Calculated properties

1. SnGaCaH (space group P3m1, trigonal): GGA-PBE average volume per atom 21 A^3/atom; vs lab value: volume = 20.68 Å³/atom (diffraction)
2. antiperovskite Sc3InC (space group Pm-3m): PBEsol+SOC (remark: doubtful) near-Fermi-level density of states (DOS, window half-width ≈ 0.2 eV) 0.156 states/eV per atom
3. silver tetrachloropalladate (space group Cmce, orthorhombic): r²SCAN mass per unit volume 4.66 g/cc, E_hull (compound itself excluded from the hull) 2 meV atom⁻¹, atomization energy per atom 2.80 eV/atom
4. V2LiO5 (space group C2, monoclinic): r2SCAN+U mass per unit volume 3.23 g/cc, E_hull (compound itself excluded from the hull) 44 meV atom⁻¹
5. Th4MoReC4 (space group Cm): r²SCAN calculated band gap E_g 0.0 eV
6. AlMn3 (space group I4/mmm, tetragonal), double counting: fixed, kelvin: 600: PBEsol+DMFT at 600 K with a fixed double counting magnetic-ion contribution to the states at the poorer edge of the DMFT gap (0 if there is no gap or a wide band sets it) 0.0 %
7. K2TeSe2 (space group Immm, orthorhombic): r2SCAN+rVV10 mass per unit volume 3.97 g/cc, atomization energy per atom 2.91 eV/atom
8. Pt2H (space group P-4m2, tetragonal): r2SCAN+rVV10 formation energy 0.1 eV/atom